* (100) EuNiGe3 surface [I4mm], 4.3-Å-thick slab: GGA-PBEsol net moment 1.36 μB per atom
* V4As2N [Pbam]: r²SCAN field gradient Vzz (As) -8.23 ×10²¹ V/m², field gradient's asymmetry (As) 0.79, quadrupole coupling size (As) 61.9 MHz, highest NQR line (As) 34.0 MHz, field gradient Vzz (N) -1.19 ×10²¹ V/m², field gradient's asymmetry (N) 0.00
* Cu2MgSiTe4 [I-42m]: r²SCAN+rVV10 and r²SCAN (remark: signs depend on the cell's orientation) piezoelectric stress coefficient (e14) -0.04 C/m², piezoelectric stress coefficient (e36) -0.01 C/m²
* C27H18Br2 [C2]: HSE06 theoretical band gap 4.05 eV
* rhombohedral diantimony tritelluride: revPBE+D3 bulk modulus 45 GPa [experiment: bulk modulus 36.1 GPa (alpha, rhombohedral, powder, equation of state from earlier experiments)]
* Cu2MnHfS4 [I-42m], biaxially strained by +2% in the (010) plane: vdW-DF-C09 net moment 0.00 μB per atom
* PdPtSn [P-62m]: HSE06 (remark: doubtful) density of states within about 0.4 eV of the Fermi level 0.223 states/eV per atom
* ZrZn2Ga [P6_3/mmc], in the unit cell of ZrCu2Ga: GGA-PBEsol density of states within about 0.2 eV of the Fermi level 0.506 states/eV per atom
* Fe3Ni [P2/m], -1% uniaxial strain along [100]: MS1 net moment 2.15 μB per atom
* Sr2Al7Si [P-4m2]: r²SCAN reflectance (450 nm) 64 %, reflectance (550 nm) 61 %, reflectance (633 nm) 59 %, reflectance (650 nm) 59 %
* In4P3As [P3m1], Sn substituting for In (site 4 of 8), 1 in 24: HSE06 (remark: doubtful: the k-mesh, or the interpolation on it, may be too coarse) net spin moment of the cell 0.000 μB, largest spin moment on one atom 0.000 μB
* TiNbNi [Fmmm]: r²SCAN quadrupole coupling size (Nb) 91.8 MHz, highest NQR line (Nb) 14.4 MHz, field gradient Vzz (Ni) -3.32 ×10²¹ V/m², field gradient's asymmetry (Ni) 0.49, quadrupole coupling size (Ni) 13.0 MHz, highest NQR line (Ni) 6.74 MHz
* PdGaSb [P4_2/mmc]: r²SCAN field gradient Vzz (Pd) 1.14 ×10²¹ V/m², field gradient's asymmetry (Pd) 0.23, quadrupole coupling size (Pd) 18.2 MHz, highest NQR line (Pd) 5.41 MHz, field gradient Vzz (Ga) -2.41 ×10²¹ V/m², field gradient's asymmetry (Ga) 0.00
* BaYMg2Au4 [R-3m]: r²SCAN resistivity times mean free path along worst axis 32.1 ×10⁻¹⁶ Ω m²
* tetrafluorogermane [I-43m], at a pressure of 3 GPa: rev-vdW-DF2 median energy of the optical transitions 12.78 eV
* SrRhPdSnSb [P4/nmm]: r²SCAN field gradient Vzz (Sb) 0.62 ×10²¹ V/m², field gradient's asymmetry (Sb) 0.00, quadrupole coupling size (Sb) 8.17 MHz, highest NQR line (Sb) 2.45 MHz
* NiRu3Al4 [Pmmm]: r²SCAN plasma frequency 5.28 eV, rms Fermi velocity 5.26 ×10⁵ m/s, resistivity times mean free path 11.3 ×10⁻¹⁶ Ω m², lowest plasma frequency 4.78 eV, highest plasma frequency 5.75 eV, resistivity times mean free path along best axis 10.1 ×10⁻¹⁶ Ω m²
* Rh3Al [P4/mbm], on the lattice of Pd3Al: HSE12s density of states within about 0.4 eV of the Fermi level 0.568 states/eV per atom
* indium gallium zinc oxide [P2/m], Sn atom occupying a Ga lattice site adjacent to a F interstitial, ordered arrangement of the alloy atoms: PBE0 transition level above valence band (+1/0) 0.98 eV
* V5Mo4 [I4/mmm]: r²SCAN volume 14.2 Å³ per atom
* Hf2Pt2AlBi [I-42d]: r²SCAN static permittivity 21.3
* Ga4SnO8 [C2/m], O interstitial: r²SCAN, against HSE06's band edges defect's donor level, below the conduction-band bottom 2.46 eV, defect's acceptor level, above the valence-band top 2.85 eV, defect's deepest level, from the nearer band edge 1.58 eV
* CoRu3 [Pmmn]: r²SCAN mean Bader charge (Co) 0.17 e, mean Bader charge (Ru) -0.06 e
* (11-20) CoAg2Al2 surface [R3m], 5.6-Å-thick slab: HSE06 theoretical band gap 0.00 eV